CaCl2-type CaBr2 (Pnnm): calculated and measured properties

Heat capacity at 300 K
- calculated, DFT (PBEsol): 74.1 J/(K mol CaBr2)
- expt.: 75.1 J/(mol K) (heat capacity, 298 K)

Formation energy
- calculated, PW91: -2.304 eV/atom
- calculated, r2SCAN0: -2.396 eV/atom
- calculated, DFT (PBE): -2.049 eV/atom
- calculated, r2SCAN meta-GGA: -2.307 eV/atom
- calculated, BLYP: -2.165 eV/atom
- calculated, vdW-DF3-opt2: -2.088 eV/atom
- calculated, BEEF-vdW, with its ensemble's spread: -2.123 eV/atom
- calculated, RPA, on the r2SCAN+rVV10 structure: -2.32 eV/atom
- calculated, revPBE+D3: -2.086 eV/atom
- calculated, rVV10: -2.07 eV/atom
- calculated, DFT-LDA: -2.058 eV/atom
- calculated, PBE0: -2.236 eV/atom
- calculated, HSE06 hybrid DFT: -2.221 eV/atom
- calculated, r2SCAN+rVV10: -2.292 eV/atom
- expt.: -682.8 kJ/mol, or -2.359 eV/atom (formation enthalpy)
- expt.: -161.3 kcal/mol, or -2.332 eV/atom (formation enthalpy)
- expt.: -675 kJ/mol, or -2.33 eV/atom (formation enthalpy, 298 K)
- expt.: -683.3 kJ/mol, or -2.361 eV/atom (formation enthalpy, 298 K)

Cohesive energy
- calculated, RPA, on the r2SCAN+rVV10 structure: 3.61 eV/atom
- calculated, AFQMC on cohesion (with the RPA's size correction): 3.91 eV/atom
- calculated, AFQMC, on the r2SCAN+rVV10 structure: 3.91 eV/atom
- calculated, diffusion Monte Carlo, on the r2SCAN+rVV10 structure: 3.92 eV/atom
- calculated, r2SCAN meta-GGA: 3.89 eV/atom
- calculated, DFT (PBE): 3.6 eV/atom
- calculated, r2SCAN+rVV10: 4.02 eV/atom
- expt.: 3.76 eV per atom (heats of formation)
- expt.: 257.3 kcal/mol, or 3.719 eV per atom

Entropy at 300 K
- calculated, DFT (PBEsol): 135.7 J/(K mol CaBr2)
- expt.: 130 J/(mol K) (standard entropy)

Density
- calculated, HSE06 hybrid DFT: 3.28 g/cm³
- calculated, PBE+D3(BJ): 3.455 g/cm³
- calculated, DFT (PBE): 3.24 g/cm³
- calculated, DFT (PBEsol): 3.462 g/cm³
- calculated, r2SCAN+rVV10: 3.45 g/cm³
- calculated, rev-vdW-DF2: 3.44 g/cm³
- calculated, r2SCAN meta-GGA: 3.345 g/cm³
- expt.: 3.35 g/cm³ (298 K)
- expt.: 3.38 g/cm³ (298 K)

Volume
- calculated, LAK: 32.97 Å³/atom
- calculated, r2SCAN meta-GGA: 33.01 Å³/atom
- calculated, HSE06 hybrid DFT: 33.72 Å³/atom
- calculated, B3LYP: 35.35 Å³/atom
- calculated, DFT (PBEsol): 31.94 Å³/atom
- calculated, AM05: 33.16 Å³/atom
- calculated, vdW-DF2: 34.48 Å³/atom
- calculated, MS2: 33.14 Å³/atom
- calculated, PBE+D3: 31.97 Å³/atom
- calculated, vdW-DF3-opt2: 31.84 Å³/atom
- calculated, HSEsol: 32.17 Å³/atom
- calculated, DFT (PBE): 34.05 Å³/atom
- calculated, PBE0: 33.66 Å³/atom
- calculated, DFT-LDA: 30.04 Å³/atom
- expt.: 32.74 Å³/atom (diffraction)